AmOBr, 2D form, strained +0.75% along both in-plane axes | LDA+U+SOC | maximum local spin moment 5.696 μ_B | magnitude of the largest atomic orbital magnetic moment 1.702 μ_B
pyrochlore V2Lu2O7, at a pressure of 12 GPa | HSE06 | maximum local spin moment 0.863 μ_B; vs measured: V2Lu2O7 (Fd-3m) at ambient pressure: ordered moment 0.95 μB (powder, for V, 5 K, SQUID saturation moment per V)
CoAuNa2O4 [Pm] | r2SCANh | maximum local spin moment 1.762 μ_B
Pt3CoO6 [Cmmm], at a pressure of 8 GPa | r2SCAN+rVV10 (remark: not the ground state) | maximum local spin moment 2.648 μ_B
Cu2LuO4 [I4_1/a] | HSE06 | maximum local spin moment 0.644 μ_B
MnYb2Se4 [Fd-3m], point defect V_Mn⁰, 28 atoms per supercell | PBEsol | maximum local spin moment 3.719 μ_B
Mn5Mg2STe6 [R3m] | HSE06 (remark: not the ground state) | maximum local spin moment 4.691 μ_B
GdAgO2 [P63/mmc] | PBEsol+SOC | maximum local spin moment 6.721 μ_B | magnitude of the largest atomic orbital magnetic moment 0.021 μ_B
Mg2PbMnO6 [R3] | PBEsol+SOC | maximum local spin moment 2.682 μ_B | magnitude of the largest atomic orbital magnetic moment 0.027 μ_B
HfVS2Se2 [P-3m1] | HSE06 | maximum local spin moment 1.383 μ_B
ThCrS3 [Pnma], (001) surface, 5.8 Å film | r2SCAN (remark: not the ground state) | maximum local spin moment 3.420 μ_B
Ba3Se2Po [P-3m1], point defect H_i⁰, 24 atoms per supercell | HSE06+SOC (remark: doubtful: differences from other cells or methods may come from unequal k-meshes, smearings or other settings) | maximum local spin moment 0.096 μ_B
Mo2VCsO8, slab model of the (10-10) surface, ca. 15 Å thick | HSE06 | maximum local spin moment 1.524 μ_B
OsCs2Cl5Br(100) slab [I4mm], 7.3 Å thin film | HSE06 | maximum local spin moment 1.407 μ_B
NpTe(110) slab [Pm-3m], 10.4 Å thin film | HSE06 (remark: doubtful: the run may have ended in a false, metastable or unconverged electronic or spin state) | maximum local spin moment 4.431 μ_B
FeAlB2O6 [R-3] | r2SCAN-L (remark: not the ground state) | maximum local spin moment 4.063 μ_B
CoCdC4N4Se4 [I-4] | r2SCAN | maximum local spin moment 2.551 μ_B
Ni2MgO3 [C2/m] | optPBE-vdW | maximum local spin moment 1.361 μ_B
HgMn3Te4 [P1], uniaxial strain ε = +3% along [010] | HSE06 | maximum local spin moment 4.488 μ_B
Mn2Mg2S3Se [Cm], uniaxial strain ε = +2% along [001] | M06-2X | maximum local spin moment 4.553 μ_B
Ta2MnO6 [C2/m] | PBEsol | maximum local spin moment 4.203 μ_B
MnTaSe3 [P21/m] | HSEsol | maximum local spin moment 4.125 μ_B
Pt4VS3Se7 [P3m1] | M06-SX | maximum local spin moment 1.508 μ_B
TiCsTe2(001) slab [C2/c], 5.9 Å thin film | r2SCAN+D3(BJ) | maximum local spin moment 0.945 μ_B
RhCdF6 [R-3], using the HgRhF6 cell parameters | HSE06 | maximum local spin moment 0.799 μ_B
HgFeCd2Te4 [Pmm2] | AM05 | maximum local spin moment 3.200 μ_B
CaFeO2Cl [C2/m], (100) surface, 4.7 Å film | HSE03 (remark: not the ground state; doubtful: the run may have ended in a false, metastable or unconverged electronic or spin state) | maximum local spin moment 3.179 μ_B
α-oxygen (O), at a pressure of 4.5 GPa | r2SCAN+SOC | maximum local spin moment 0.833 μ_B | magnitude of the largest atomic orbital magnetic moment 0.001 μ_B
wolframite-type MoNiO4 | PBEsol+U+SOC | maximum local spin moment 1.759 μ_B | magnitude of the largest atomic orbital magnetic moment 0.193 μ_B; vs measured: MoNiO4 (C2/m): ordered moment 1.45 μB (for Ni, 1.5 K, neutron powder diffraction)
Sr2Zn2Sb2O [P63/mmc], neutral Sr interstitial, 42-atom cell | PBEsol+D3 | maximum local spin moment 0.000 μ_B
Fe2Pb2OS2F2 [I4/mmm] | HSE06 | maximum local spin moment 3.485 μ_B
FeAlNa2O4 [P2/m] | HSE06 | maximum local spin moment 4.199 μ_B